DFT results

We ran r²SCAN+U on Sr₂Mn₂O₅ (space group Pbam) and found that its shear modulus is 81.1 GPa, its Young's modulus is 199 GPa, its Poisson ratio is 0.23, its density is 5.35 g/cm³, its hydrostatic bulk modulus is 119 GPa and its universal anisotropy index is 0.18. We ran r²SCAN on LiNbO3-type zinc metagermanate and found that its mean electron mass is 0.25 electron masses. When a N_B center in w-boron nitride is calculated with r²SCAN with HSE06 band edges, the unpaired electrons (charge +2) is 0.00, the unpaired electrons (charge +1) is 1, the unpaired electrons (charge 0) is 0.00, the unpaired electrons (charge -1) is 1 and the unpaired electrons (charge -2) is 0.00. When CsNaTiO₃ (space group Cmcm) (T/K = 600) is calculated with r²SCAN, the median free path (heat carriers) is 4.6 nm, the median speed (heat carriers) is 2.8 km/s and the median lifetime (heat carriers) is 2.5 ps. When ordered Li₄Sn₀.₅Ge₀.₅O₄ (space group Amm2) is calculated with G0W0+BSE, the binding energy of the lowest direct exciton is 1.052 eV, the energy of the lowest bright exciton is 5.040 eV, the onset of strong absorption (10 per μm) is 4.915 eV, the reflectance at 589 nm is 7.847 % and the refractive index at 589 nm is 1.778. We ran r²SCAN on KGa₂F₆ (space group Fm-3m) and found that its least plasma energy over polarisations is 3.62 eV, its ratio of the second-greatest to the greatest of the three principal plasma energies is 1, its share of sunlight that a flat surface absorbs is 27 %, its transmittance of daylight through a film 10 nm thick is 98 %, its plasmonic quality −ε1/ε2 at 633 nm is 7.10 and its reflectance at 633 nm is 87 %. When Cd₃TeS₂ (space group Cc) is calculated with r²SCAN+rVV10, the density is 5.25 g/cm³, the energy above competing phases is 21 meV/atom and the cohesive energy is 2.78 eV/atom. We ran HSE06 on LiGdSe₂ (space group R-3m) and found that its calculated band gap is 2.35 eV. Measurements on Bi2CrO6 (phase not stated) find a band gap of 2.05 eV. When Bi₂CrO₆ (space group Aea2) is calculated with r²SCAN, the calculated band gap is 1.84 eV. We ran PBEsol on Ca₂HFBr₂ (space group P-4m2) (remark: doubtful: it relaxed to a cell whose proportions differ from the given one's by over 8%) and found that its elastic Debye temperature is 263.3 K. We ran r²SCAN + SOC on SrSn₂S₄ (space group Pnma) and found that its valence spin splitting is 0.00 meV, its valence spin splitting coefficient α is 0.00 eV Å, its conduction spin splitting is 0.00 meV and its conduction spin splitting coefficient α is 0.00 eV Å. We ran r²SCAN on Y₄AuPSe₂ (space group P2/m) and found that its shear modulus is 38.1 GPa, its Young's modulus is 98.3 GPa, its Poisson ratio is 0.29, its density is 6.34 g/cm³, its hydrostatic bulk modulus is 78.0 GPa and its universal anisotropy index is 1.1. When Si₁₆O₃₁ (space group C2) is calculated with r²SCAN+rVV10, the net moment is 0.00 μB per atom. We ran r²SCAN on a neutral Sr vacancy in SrNiSi2 (space group R3m) (32-atom cell, from the pure elements) and found that its defect formation energy is 2.42 eV. When melt-quenched amorphous SiBaOx (Si:Ba = 63:37) is calculated with r²SCAN+rVV10 (remark: a learned potential made the glass), the electronic dielectric constant is 2.68 and the static dielectric constant is 9.48. We ran r²SCAN on Zr₂PtCu (space group P2₁/m) and found that its states at the Fermi level is 0.69 per eV per atom. As measured, Fe2CuAl (F-43m) has a saturation moment per atom of 0.825 μB (polycrystal, 5 K, SQUID magnetometry at 5 T). We ran r²SCAN on Fe₂CuAl (space group I4/mmm) and found that its net moment is 1.26 μB per atom. We ran r²SCAN on RuRh₂Ge₄ (space group C2/m) and found that its elastic constant (C11) is 218 GPa, its elastic constant (C12) is 92.7 GPa, its elastic constant (C13) is 74.5 GPa, its elastic constant (C22) is 157 GPa, its elastic constant (C23) is 98.1 GPa and its elastic constant (C33) is 266 GPa. When Ge on Si's site next to interstitial F in diamond cubic Si (space group Fd-3m) is calculated with HSE06, the binding energy (positive if they attract) (Fermi level at the valence band's top) is -0.01 eV, the binding energy (positive if they attract) (Fermi level at mid-gap) is -0.01 eV, the binding energy (positive if they attract) (Fermi level at the conduction band's bottom) is 0.06 eV and the binding energy (positive if they attract) (between neutral defects) is -0.01 eV. When a Cr_Ti center in Ba₃TiS₅ (space group I4/mcm) is calculated with r²SCAN+rVV10 with HSE06 band edges, the unpaired electrons (charge +1) is 1, the unpaired electrons (charge 0) is 2, the unpaired electrons (charge -1) is 3 and the unpaired electrons (charge -2) is 4. We ran LDA on Ru3Rh4Co (space group Amm2) and found that its density of states within about 0.2 eV of the Fermi level is 1.316 states/eV per atom and its largest spin moment on one atom is 0.000 μB. We ran r²SCAN on PdSnAs (space group P2₁/c) and found that its elastic constant (C44) is 70.3 GPa, its elastic constant (C55) is 68.1 GPa, its elastic constant (C66) is 25.9 GPa, its elastic constant (C15) is 3.7 GPa, its elastic constant (C25) is -0.4 GPa and its elastic constant (C35) is -4.1 GPa. We ran PET-OMat-S (machine-learned potential) on ordered Sr₁.₅Ca₁.₅Si₅ (space group C2) and found that its volume is 23.1 Å³ per atom. We ran r²SCAN on BaZn₂(BO₃)₂ (space group P2₁2₁2₁) (remark: signs depend on the cell's orientation) and found that its second-harmonic coefficient (d14) is 0.30 pm/V.